Compound	Symmetry	System	Theory	Remark	Result	expt.
potassium hydrogen disilicate	C2/m	-	r2SCAN + spin-orbit coupling	-	VB spin splitting 0.00 meV; spin-splitting parameter α of the valence band 0.00 eV Å; conduction-electron spin splitting 0.00 meV; k-linear conduction-band spin-splitting coefficient 0.00 eV Å	-
TiAuAgCs₂S₄	C222	under an applied pressure of 0.5 GPa	HSE06 hybrid DFT	-	theoretical energy gap 2.2 eV	-
Zn₂CuMg₄	R3̄m	-	r2SCAN meta-GGA	-	copper electric field gradient (Vzz) 0.36 ×10²¹ V/m²; asymmetry parameter of the electric field gradient at Cu 0.00; Cu quadrupolar coupling constant CQ (absolute value) 1.92 MHz; frequency of the uppermost Cu NQR line 0.958 MHz; zinc electric field gradient (Vzz) -0.43 ×10²¹ V/m²; asymmetry parameter of the electric field gradient at Zn 0.00	-
Ga₂Mg₃Sr₄	C2/m	-	r2SCAN meta-GGA	-	unscreened Drude ħω_p 2.30 eV; minimum principal-axis bare plasma energy ħω_p,min 2.00 eV; ħω of the lowest plasmon 9.88 eV; localized surface plasmon resonance quality factor −ε1/ε2 at 633 nm 0.67; opaque-surface solar absorptance α_sol 36 %; luminous transmittance of a 10 nm thick film 38 %	-
LaSb₂O₄Cl	P4/mmm	-	DFT (PBEsol)	-	lowest zone-centre optic mode frequency (negative when imaginary) 60.44 cm⁻¹; average ε∞ 6.529; n∞ (orientational average) 2.555	-
tetragonal ZrO₂(100) covered by tetragonal MgF₂(100), lattice match 2	-	-	r2SCAN+rVV10 with HSE06 band edges	-	valence band discontinuity ΔEv (positive if higher in MgF₂) -2.99 eV; conduction band discontinuity ΔEc (positive if higher in MgF₂) 0.947 eV	-
ordered In₀.₄Al₀.₆P₀.₂As₀.₈	I4̄m2	sheared by +1.2% between the [001] and [100] axes	DFT-LDA	-	energy difference ΔE with respect to the unstrained lattice 0.505 meV per atom; shear stress 0.567 GPa	-
copper indium selenide	P3m1	-	r2SCAN+rVV10	-	opaque-surface solar absorptance α_sol 71 %; luminous transmittance of a 10 nm thick film 46 %; spectral width of the hyperbolic regime 0.00 eV; average interband contribution to Im(ε) in the 800–2500 nm range 2.7	-
CuCoTi	I4mm	-	vdW-DF-cx	doubtful: it includes the strain energy of another functional's geometry	total energy with respect to the Cmcm structure 68.32 meV per atom	-
CuCr₃P₄O₁₆	Pm	-	HSE06 hybrid DFT	-	theoretical minimum direct energy gap 0.59 eV	-
AlCuOSe	P4/nmm	under an applied pressure of 1 GPa	HSE06 hybrid DFT	-	electronic density of states near the Fermi level (within about 0.2 eV) 0.106 states/eV per atom	-
amorphous Mo-B-Zn-Al alloy (26 at.% B, 18 at.% Zn and 12 at.% Al, balance Mo)	-	-	r2SCAN meta-GGA	a learned potential made the glass	mass density ρm 7.669 g cm⁻³; mean coordination 11.55; mean bond length ⟨d⟩ 2.621 Å; formation energy 0.009 eV per atom	-
Hf₂AlLiO₆	Pmm2	-	DFT (PBEsol)	doubtful	hole conductivity effective mass (directional harmonic mean) 1.807 m₀	-
cubic HfRu(100)/rock-salt MgO(100) junction	-	-	r2SCAN+rVV10	-	minimum distance across the interface d_min 2.36 Å; interface dipole potential step ΔV 1.34 eV	-
YSiBO₅	P3₁21	-	r2SCAN meta-GGA	-	B quadrupolar coupling constant CQ (absolute value) 0.675 MHz; frequency of the uppermost B NQR line 0.360 MHz	-
barium silicide	P4₃32	biaxially strained by -1.2% in the (001) plane	SG4	-	average volume per atom 24 A^3/atom	unstrained BaSi2 (P-3m1): volume = 25.20 Å³/atom (diffraction)
ScGdS₃	Pnma	-	r2SCAN meta-GGA	-	one-dimensional rms displacement of Gd atoms at 298 K 0.100 Å; one-dimensional rms displacement of Sc atoms at 298 K 0.086 Å; one-dimensional rms displacement of S atoms at 298 K 0.096 Å	-
BiZr₄SbP₂	P6̄m2	-	r2SCAN meta-GGA	-	shortest Zr–P bond length 2.60 Å; shortest Zr–Sb bond length 2.96 Å; shortest Zr–Bi bond length 3.03 Å	-
W₂Nb₃	I4/mmm	-	PET-MAD-S 1.6 (machine-learned potential)	-	elastic stiffness c44 44.48 GPa; Poisson's ratio (Hill) 0.358; polycrystalline longitudinal sound velocity 4.151 km/s; polycrystalline shear wave velocity 1.952 km/s; Debye characteristic temperature from elastic data 253.0 K	-
AlNi₉Nb₂	P4/mmm	-	r2SCAN meta-GGA	-	real part of the dielectric constant at a wavelength of 633 nm 3.1; imaginary part of the dielectric function at 633 nm 39	-
ScAgSrTe₃	P2₁/m	p-type carriers	HSE06 + spin-orbit coupling	-	(S²σ/τ)_max at T = 300 K 3.7 ×10¹⁰ W/(m K² s); (S²σ/τ)_max at T = 600 K 12 ×10¹⁰ W/(m K² s); (S²σ/τ)_max at T = 900 K 21 ×10¹⁰ W/(m K² s)	-
ordered AuBr₁.₅Cl₀.₅	Pm	-	r2SCAN+D3(BJ)	-	lowest zone-centre optic mode frequency (negative when imaginary) 16.81 cm⁻¹	-
Au₂Ti₃C₂	R3̄m	-	DFT (PBEsol)	-	theoretical energy gap 0.0 eV	-
Pd₄SrSbP₂	P4/mmm	-	r2SCAN meta-GGA	-	imaginary dielectric function ε2 (interband only) at 3 eV 8.8; imaginary dielectric function ε2 (interband only) at 5 eV 6.1	-
V₆Mg₂Cu₈BaO₂₆	Pm	-	r2SCAN meta-GGA	-	energy above the convex hull 19 meV per atom; E_coh per atom 5.21 eV per atom; mass per unit volume 4.46 g cm⁻³	-
RuTaO5	P2/c	-	r2SCAN+rVV10	-	theoretical minimum direct energy gap 0.61 eV	-
rock-salt strontium monotelluride	-	-	r2SCAN+rVV10	-	a 6.666 Å	a = 6.66 Å (NaCl type, 298 K)
ordered Cd₀.₅Hg₀.₅S₀.₂₅Te₀.₇₅ (010) surface	Cm	slab thickness = 11.2 Å	HSE06 hybrid DFT	-	surface ionisation energy 5.7 eV	-
cubic Ge(110) covered by cubic CaF₂(110), lattice match 2	-	-	r2SCAN+rVV10 with HSE06 band edges	-	valence band discontinuity ΔEv (positive if higher in CaF₂) -6.57 eV; conduction band discontinuity ΔEc (positive if higher in CaF₂) 2.26 eV	-
cubic ZnSe(110) contacted by cubic LaS(100)	-	-	r2SCAN+rVV10 with HSE06 band edges	this method failed a lab check: a barrier's change between two metals on one substrate	Schottky barrier height for electrons 0.695 eV; Schottky barrier height for holes 1.65 eV	-
MgFeCrO4	P4122	-	HSE06 hybrid DFT	-	electronic dielectric constant 4.19; refractive index (RI) 2.05; Δn 0.001; below-gap reflectance 0.118; electronic polarizability αe 9.13 Å³ per formula unit	-
cubic TaIr₃(100)/CrB-type NiB(110) junction	-	-	r2SCAN+rVV10	-	ideal work of separation 4.51 J/m^2; minimum distance across the interface d_min 2.14 Å; contact potential difference 0.16 eV	-